{"formula": "ML antimonene on a Mg (101̄0) electrode", "xc": "r2SCAN+rVV10 with HSE06 band edges", "remark": "the sheet didn't stay whole; this method failed a lab check: a barrier's change between two contacts, against spectra", "electron barrier height [eV]": 0.79, "hole barrier height [eV]": 0.679}
{"formula": "Hf3IrN", "sg": "Cmcm", "xc": "r2SCAN", "C44 [GPa]": 93.9, "C55 [GPa]": 128, "C66 [GPa]": 129}
{"formula": "film of Be on CdTe (110)", "xc": "r2SCAN with HSE06 band edges", "remark": "this method failed a lab check: a barrier's change between two contacts on one III–V crystal; this method failed a lab check: a barrier's change between two nitrides or other such compounds on Si or Ge", "electron barrier height [eV]": 0.0407, "hole barrier height [eV]": 1.20}
{"formula": "Mo₃WTe₂S₆", "sg": "#187", "xc": "r2SCAN+rVV10", "electric field gradient (EFG) Vzz at tungsten nuclei [×10²¹ V/m²]": -19.3, "quadrupole asymmetry parameter for tungsten": 0.00, "electric field gradient (EFG) Vzz at tellurium nuclei [×10²¹ V/m²]": -19.8, "quadrupole asymmetry parameter for tellurium": 0.00}
{"formula": "1T-HfTe₂", "case": "Y_Hf, 1 in 9", "xc": "PET-MAD-S 1.6 (machine-learned potential)", "remark": "doubtful: it includes the strain energy of another functional's geometry", "energy of substitution [eV]": -0.84}
{"formula": "indium selenide (In₃Se)", "sg": "#44", "xc": "r2SCAN+rVV10", "color coordinate L*": 80, "CIE a*": 1, "b* (CIELAB color)": -4, "C* value in CIELAB color space": 5}
{"formula": "Sn₃TeSe₂", "sg": "#62", "case": "temperature: 600, bands: hse06, carriers: electrons, doping: 19", "xc": "r2SCAN's bands fitted to HSE06's (with spin-orbit coupling)", "band gap used in the calculation (HSE06 with spin-orbit coupling) [eV]": 0.68}
{"formula": "cesium chromium oxide (Cs₂CrO₄)", "sg": "#62", "xc": "rev-vdW-DF2", "unit-cell parameter a [Å]": 8.398, "unit-cell parameter b [Å]": 6.275, "c [Å]": 11.162, "observed": "a = 8.363, b = 6.226, c = 11.135 Å (diffraction, on the paper's own axes)"}
{"formula": "Cu5Au", "sg": "Cmmm", "xc": "r2SCAN", "bulk modulus [GPa]": 161}
{"formula": "ordered LaP₀.₅As₀.₅", "sg": "#123", "xc": "MACE-MPA-0 (machine-learned potential)", "mean atomic volume [Å^3/atom]": 28.8}
{"formula": "BaGeV2O8", "sg": "P-3", "xc": "r2SCAN", "elastic shear modulus [GPa]": 37.4, "tensile modulus [GPa]": 85.1, "ν": 0.14, "calculated density [g/cm3]": 4.27, "bulk modulus (K) [GPa]": 37.4, "universal elastic anisotropy (AU)": 0.65}
{"formula": "intermetallic Ti₂Ni₂Ga", "sg": "#127", "xc": "r2SCAN", "average Bader volume of Ti [Å³]": 9.9, "average Bader volume of Ni [Å³]": 15.6, "average Bader volume of Ga [Å³]": 17.3}
{"formula": "zirconium indium nitride (Zr₂InN)", "sg": "#194", "xc": "r2SCAN", "(1/ρ)(dρ/dT) at 300 K [% per K]": 0.39, "ρ(77 K) [μΩ-cm]": 4.0, "8 nm wire resistivity at 300 K along the best of three axes [μΩ-cm]": 48, "current-weighted electron mean free path at 300 K [nm]": 6.6, "Drude scattering time τ at 300 K [fs]": 11, "electronic thermal conductivity from the Wiedemann–Franz law at 300 K [W/m·K]": 23}
{"formula": "rubidium calcium plutonium oxide (Rb₂CaPuO₆)", "sg": "#225", "xc": "r2SCAN", "computed band gap [eV]": 0.65}
{"formula": "intermetallic NiCuAl₂", "sg": "#225", "xc": "r2SCAN", "number of electrons in occupied 3d states per Ni atom": 9.0, "Ni 3d-band center vs. EF (occupied states) [eV]": -2.41, "number of electrons in occupied 3d states per Cu atom": 9.7, "Cu 3d-band center vs. EF (occupied states) [eV]": -4.40, "number of electrons in occupied 3p states per Al atom": 2.5, "Al 3p-band center vs. EF (occupied states) [eV]": -4.65}
{"formula": "rhodium silicide (RhSi₂)", "sg": "#225", "xc": "LDA", "N(E) within ~0.4 eV of EF [states/eV per atom]": 0.329}
{"formula": "strontium platinum indium germanide (SrPt₂InGe)", "sg": "#129", "xc": "r2SCAN", "electronic DOS at the Fermi energy [per eV per atom]": 0.50}
{"formula": "silver nickel fluoride (Ag₃NiF₆)", "sg": "#14", "xc": "r2SCAN+U", "m*h,a [mₑ]": 15, "hole mass along the b-axis [mₑ]": 17, "hole effective mass mh* normal to the (001) plane [mₑ]": 45}
{"formula": "manganese cobalt germanide (MnCo₄Ge₆)", "sg": "#121", "xc": "r2SCAN", "remark": "metallic, and in good metals electrons carry most of the heat", "electronic thermal conductivity at 300 K from the Wiedemann–Franz law (PBEsol) [W/m·K]": 14, "bulk modulus divided by modulus of rigidity": 2.01, "longitudinal sound velocity [km s⁻¹]": 5.64, "speed of sound (transverse waves) [km s⁻¹]": 3.09, "average sound speed v_avg [km s⁻¹]": 3.44, "Debye temperature (ΘD) [K]": 421, "κ_min [W/m·K]": 1.1}
{"formula": "lanthanum copper manganese oxide (La₈CuMn₇O₂₄)", "sg": "#221", "xc": "r2SCAN+U", "copper site moment [μB]": -0.61}
{"formula": "P21/c Sr2B2O5(101) on P-31m BaSb2O6(10-11)", "xc": "r2SCAN+rVV10 with HSE06 band edges", "valence band discontinuity ΔEv (positive if higher in the film) [eV]": 1.09, "conduction band discontinuity ΔEc (positive if higher in the film) [eV]": 2.39}
{"formula": "ordered Hg₀.₂₅Zn₀.₇₅Se", "sg": "#31", "case": "Fe_Zn, site 2a at 0 0.83 0.49, in the growth that favours it most", "xc": "r2SCAN+rVV10 with HSE06 band edges", "remark": "further charges may be stable", "formation energy ΔEf with the Fermi level at the center of the bandgap [eV]": 0.30}
{"formula": "sodium indium gallium oxide (Na₄In₃GaO₈)", "sg": "#166", "xc": "r2SCAN", "energy above the ground-state hull [meV per atom]": 28, "cohesive energy Ec [eV/atom]": 4.21, "calculated density [g/cm3]": 5.56}
{"formula": "IrSbTe", "sg": "#198", "xc": "r2SCAN + spin-orbit coupling", "remark": "The undoped crystal's own electrons and holes change the coefficient by 10 μV/K or more up to 10¹⁸ per cm³ at 900 K, and the second set's often at heavier doping and lower temperature too. Those values hang on the gap, and on giving electrons and holes the same relaxation time. r2SCAN usually makes a gap too narrow. HSE06 gives these bands a gap of 1.22 eV", "intrinsic conductivity normalised by the relaxation time τ at 600 K [×10¹⁸ per Ω m s]": 0.0018, "intrinsic conductivity normalised by the relaxation time τ at 900 K [×10¹⁸ per Ω m s]": 0.056}
{"formula": "C15 Ru₂La", "xc": "PBE0", "unit-cell parameter a [Å]": 7.649, "observed": "a = 7.702 Å (cubic Laves phase, MgCu2 type)"}
{"formula": "magnesium zinc tin arsenide (MgZnSn₂As₄)", "sg": "#82", "case": "Mg_Sn, site 2d at 0 0.5 0.75, in the growth that favours it most", "xc": "r2SCAN+rVV10 with HSE06 band edges", "remark": "further charges may be stable", "formation energy ΔEf with the Fermi level at the center of the bandgap [eV]": 1.36}
{"formula": "Ti2ZnGa", "sg": "I4/mmm", "xc": "HSE12", "lowest optical phonon frequency at Γ (imaginary shown as negative) [cm⁻¹]": 180.7}
{"formula": "LaPtCuIn5", "sg": "Imm2", "xc": "r2SCAN", "elastic shear modulus [GPa]": 33.6, "tensile modulus [GPa]": 88.3, "ν": 0.31, "calculated density [g/cm3]": 8.90, "bulk modulus (K) [GPa]": 78.4, "universal elastic anisotropy (AU)": 0.10}
{"formula": "CaAl2Si3O10", "sg": "Cc", "xc": "r2SCAN", "mean atomic volume [Å^3/atom]": 14.3}
{"formula": "SnOHBr", "sg": "#148", "xc": "r2SCAN+rVV10", "mean atomic volume [Å^3/atom]": 23.7}
{"formula": "EuCdO₂H₂Cl₂", "sg": "#156", "xc": "r2SCAN", "mean atomic volume [Å^3/atom]": 16.5}
{"formula": "barium bismuth manganese selenide (Ba₂BiMnSe₅)", "sg": "#36", "xc": "r2SCAN+rVV10", "computed band gap [eV]": 0.00}